Experimental results

[measured] N (β, hexagonal, P63/mmc, 4 atoms per cell, 35 K): unit cell volume = 94.23 Å³
[measured] V3Sb (Pm-3n, 8 atoms per cell, diffraction): unit cell volume = 120.6 Å³
[measured] Be22Re (Fd-3m, 184 atoms per cell, powder XRD): unit cell volume = 1544 Å³
[measured] TlInTe2 (I4/mcm, 16 atoms per cell, diffraction): unit cell volume = 516.5 Å³
[measured] Au2O3 (Fdd2, 40 atoms per cell, diffraction): unit cell volume = 517.9 Å³
[measured] Ba3In2O6 (I4/mmm, 22 atoms per cell, diffraction): unit cell volume = 380.5 Å³
[measured] Ba3MgNb2O9 (hexagonal perovskite, P-3m1, 15 atoms per cell, ceramic, 298 K): unit cell volume = 204.8 Å³
[measured] SnS2 (CdI2 type, P-3m1, 3 atoms per cell, single crystal, X-ray diffraction): unit cell volume = 68.06 Å³
[measured] CsUF6 (KOsF6 type, R-3, Z = 3, hexagonal axes): unit cell volume = 469.7 Å³
[measured] CdAg2GeS4 (Pna21, Z = 4, single crystal, single-crystal X-ray diffraction): unit cell volume = 727.9 Å³
[measured] Th (α, fcc, Fm-3m, 4 atoms per cell): unit cell volume = 131.6 Å³
[measured] Yb2Co17 (Th2Ni17 type, P63/mmc, Z = 2): unit cell volume = 484.1 Å³